Simulation summary

r²SCAN+rVV10 shifted to the HSE06 gap gives SnSr7P6 in Ibam a n∞ of 2.65, a high-frequency relative permittivity of 7.01, a 589 nm refractive index of 3.16, a double refraction at long wavelengths of 0.152, a 589 nm birefringence of 0.344 and an energy at which direct absorption first reaches 1 per micrometre of 1.94 eV.
r²SCAN shifted to the HSE06 gap predicts that PrErS3 in P21/m has a n∞ of 2.57, a high-frequency relative permittivity of 6.63, a 589 nm refractive index of 2.78, a double refraction at long wavelengths of 0.020, a 589 nm birefringence of 0.034 and an energy at which direct absorption first reaches 1 per micrometre of 2.27 eV.
r²SCAN+U shifted to the HSE06 gap predicts that VNaK2OF5 in I4mm has a n∞ of 1.52, a high-frequency relative permittivity of 2.32, a 589 nm refractive index of 1.54, a double refraction at long wavelengths of 0.162, a 589 nm birefringence of 0.176 and an Abbe value of 55.
r²SCAN shifted to the HSE06 gap gives YAgSe2O8 in R-3 a n∞ of 1.79, a high-frequency relative permittivity of 3.19, a 589 nm refractive index of 1.81, a double refraction at long wavelengths of 0.022, a 589 nm birefringence of 0.023 and an Abbe value of 49.
r²SCAN shifted to the HSE06 gap predicts that Co5NaS8 in C2/m has a n∞ of 3.82, a high-frequency relative permittivity of 14.6, a 589 nm refractive index of 4.40, a double refraction at long wavelengths of 0.432, a 589 nm birefringence of 1.137 and an energy at which direct absorption first reaches 1 per micrometre of 1.52 eV.
r²SCAN shifted to the HSE06 gap gives TiNb2O7 in Cm a n∞ of 2.20, a high-frequency relative permittivity of 4.84, a 589 nm refractive index of 2.29, a double refraction at long wavelengths of 0.042, a 589 nm birefringence of 0.065 and an Abbe value of 19. When TiNb2O7 (alloy, C2/m) is measured, the refractive index is 2.37 (at 589 nm, spectroscopic ellipsometry).
r²SCAN shifted to the HSE06 gap gives TiLiCsO3 in Cmcm a n∞ of 1.79, a high-frequency relative permittivity of 3.19, a 589 nm refractive index of 1.82, a double refraction at long wavelengths of 0.085, a 589 nm birefringence of 0.091 and an Abbe value of 37.
r²SCAN shifted to the HSE06 gap gives LaAgLi2Cl6 in R3 a n∞ of 1.76, a high-frequency relative permittivity of 3.09, a 589 nm refractive index of 1.78, a double refraction at long wavelengths of 0.022, a 589 nm birefringence of 0.023 and an Abbe value of 44.